{"formula": "Fd-3m Ge(110) on P-4m2 AlInAs2(112) [zincblende (110)], fit 2", "xc": "hybrid DFT (HSE06)", "remark": "not checked against measurements", "valence band offset of Ge with respect to AlInAs2 [eV]": 0.67, "conduction band offset of Ge with respect to AlInAs2 [eV]": -0.03}
{"formula": "LaCeTi2O6 (lanthanum cerium titanium oxide)", "sg": "Pmn21", "xc": "r²SCAN+U", "La 5d orbital occupancy per atom": 1.2, "occupied La 5d band center relative to the valence band maximum [eV]": -5.52, "La 4f orbital occupancy per atom": 0.2, "occupied La 4f band center relative to the valence band maximum [eV]": -4.37, "Ce 5d orbital occupancy per atom": 1.2, "occupied Ce 5d band center relative to the valence band maximum [eV]": -5.51}
{"formula": "rock-salt calcium sulfide", "case": "point defect Li_i, under the most favorable growth conditions for the defect", "xc": "r²SCAN with HSE06 band edges", "formation energy with the Fermi level at midgap [eV]": -0.21}
{"formula": "Yb(CH3ON)2(HCO2)3", "sg": "C2", "xc": "DFT (r2SCAN)", "C46 [GPa]": 0.9}
{"formula": "SrPuO4 (strontium plutonium oxide)", "sg": "C2/m", "xc": "r²SCAN+U", "saturation magnetic polarisation Js [T]": 0.28}
{"formula": "intermetallic GdNi3", "sg": "R-3m", "xc": "DFT (r2SCAN)", "cell volume per atom [Å³/atom]": 14, "experiment": "volume = 14.70 Å³/atom (diffraction)"}
{"formula": "Ag5ClF4", "sg": "I4/m", "xc": "r²SCAN + SOC", "spin-splitting energy ΔE (VB) [meV]": 0.00, "valence-band spin-splitting constant [eV Å]": 0.00, "spin splitting of the conduction band [meV]": 0.00, "coefficient α of the linear-in-k spin splitting in the conduction band [eV Å]": 0.00}
{"formula": "ScCsTe3O8", "sg": "P-1", "xc": "DFT (r2SCAN)", "ΔEf [eV per atom]": -1.8}
{"formula": "Co2NbSi2", "sg": "I4/mmm", "xc": "DFT (r2SCAN)", "ΔEf [eV per atom]": -0.5}
{"formula": "Zr2NbPt9", "sg": "P4/mmm", "case": "Zn substituting for Pt (site 2 of 4), 1 in 18", "xc": "hybrid DFT (HSE06)", "ΔE_sub [eV]": 2.0}
{"formula": "C2H7ClN4S", "sg": "P21/c", "xc": "r²SCAN+rVV10", "cell volume per atom [Å³/atom]": 10, "experiment": "volume = 10.93 Å³/atom (295 K, diffraction)"}
{"formula": "CuC2N2S2", "sg": "P-1", "xc": "HSE06+D3(BJ)", "remark": "not the ground state", "cell volume per atom [Å³/atom]": 17, "experiment": "volume = 17.25 Å³/atom (300 K, diffraction)"}
{"formula": "herzenbergite (tin monosulfide)", "xc": "HSE06 + SOC", "intrinsic Seebeck coefficient at 600 K [uV/K]": -368, "intrinsic Seebeck coefficient at 900 K [uV/K]": -258}
{"formula": "Cmcm LaRh(010) on Pm-3m Ca3SnO(110)", "xc": "r²SCAN+rVV10", "shortest interatomic distance across the interface [Å]": 2.84, "dipole-induced potential shift at the interface [eV]": 0.75}
{"formula": "Gd7Ni8TiO16 (gadolinium nickel titanium oxide)", "sg": "P-1", "xc": "hybrid DFT (HSE06)", "theoretical energy band gap [eV]": 1.4}
{"formula": "Fe2BaGeN2", "sg": "P21/m", "xc": "DFT (r2SCAN)", "logarithmic volume derivative of the magnetic moment": 1.99, "hydrostatic bulk modulus [GPa]": 39.7}